{"compound": "SrMg2RhGa", "space_group": "P4/mmm", "method": "r²SCAN", "ratio of absorption cross-section to particle volume for a small sphere suspended in water at wavelengths of 400 to 700 nm [μm²/μm³]": 14, "ratio of absorption cross-section to particle volume for a small sphere suspended in water at wavelengths of 700 to 1350 nm [μm²/μm³]": 8.8}
{"compound": "Y2Co7B3", "space_group": "P6/mmm", "method": "r²SCAN+DMFT at 600 K with a fixed double counting, paramagnetic", "DMFT gap in the paramagnetic phase [eV]": 0.0, "instantaneous local moment (DFT+DMFT) [μB]": 1.567, "long-time μ_loc (DMFT) [μB]": 0.82}
{"compound": "LiAlGe", "space_group": "F-43m", "system": "Pr on Li's site, in the growth that favours it most", "method": "r²SCAN with HSE06 band edges", "remark": "further charges may be stable", "formation energy for E_F in the middle of the band gap [eV]": 3.02}
{"compound": "hexagonal FeGe", "space_group": "P6/mmm", "system": "-2.4% uniaxial strain along [1-100]", "measured": "FeGe (P213): net moment = 0.5 μB/atom (on a bulk sample)", "method": "PBEsol+SOC", "magnetization M [μB per atom]": 0.69}
{"compound": "wurtzite AlN", "system": "yttrium atom occupying an aluminum lattice site next to a gallium atom occupying an aluminum lattice site", "method": "HSE06", "pairing energy (p-type limit, E_F = E_v, positive = bound) [eV]": 0.01, "pairing energy (E_F = E_v + E_g/2, positive = bound) [eV]": -0.01, "pairing energy (n-type limit, E_F = E_c, positive = bound) [eV]": -0.01, "pairing energy (neutral pair from neutral constituents, positive = bound) [eV]": -0.01}
{"compound": "Li2CuVO4", "space_group": "Pna2_1", "method": "r²SCANh", "E_form [eV atom⁻¹]": -2.17}
{"compound": "Y4Pd2InGe4", "space_group": "C2/m", "method": "r²SCAN", "mean atomic volume [Å3/atom]": 20.8}
{"compound": "Na3IrO4", "space_group": "Cmmm", "system": "at 300 K", "method": "r²SCAN", "cubic anharmonicity of the forces at classical thermal amplitudes as a percentage of the harmonic term": 20, "100 × τ_4ph⁻¹/τ_total⁻¹ for heat-carrying modes": 18, "percentage contribution of tunneling to thermal conductivity": 3}
{"compound": "CsCd4P2As", "space_group": "P4/mmm", "method": "SevenNet-0+D3(BJ) (machine-learned potential)", "E_form [eV atom⁻¹]": -0.16}
{"compound": "Y2MnAl3", "space_group": "R-3m", "method": "r²SCAN", "remark": "metallic, and in good metals electrons carry most of the heat", "bulk-to-shear modulus ratio": 1.29, "longitudinal wave speed c_L [km/s]": 6.10, "transverse wave speed c_T [km/s]": 3.76, "average speed of sound [km/s]": 4.15, "θ_Debye [K]": 455, "minimum lattice contribution to the thermal conductivity [W/m-K]": 1.0}
{"compound": "half-Heusler ScRhTe", "method": "r²SCAN", "bulk modulus B_0 [GPa]": 121}
{"compound": "CrRh5Cu2", "space_group": "I4/mmm", "method": "r²SCAN+SOC", "total spin magnetisation (μ₀M_spin) [T]": 0.15}
{"compound": "YHOS (0 1 0)", "space_group": "P2_1/m", "system": "3.9 Å film", "method": "LDA", "remark": "doubtful: it includes the strain energy of another functional's geometry", "surface energy [J/m²]": 0.81}
{"compound": "Nb5Ta", "space_group": "C2/m", "method": "r²SCAN", "remark": "without LO-TO splitting", "highest Γ-point phonon frequency [cm-1]": 191}
{"compound": "RbSr2TaO5", "space_group": "Immm", "method": "SevenNet-l3i5 (machine-learned potential)", "E_form [eV atom⁻¹]": -2.74}
{"compound": "rock-salt AgBr", "space_group": "Fm-3m", "measured": "formation enthalpy = -23.78 kcal/mol (298.15 K)", "method": "r²SCAN", "E_form [eV atom⁻¹]": -0.44}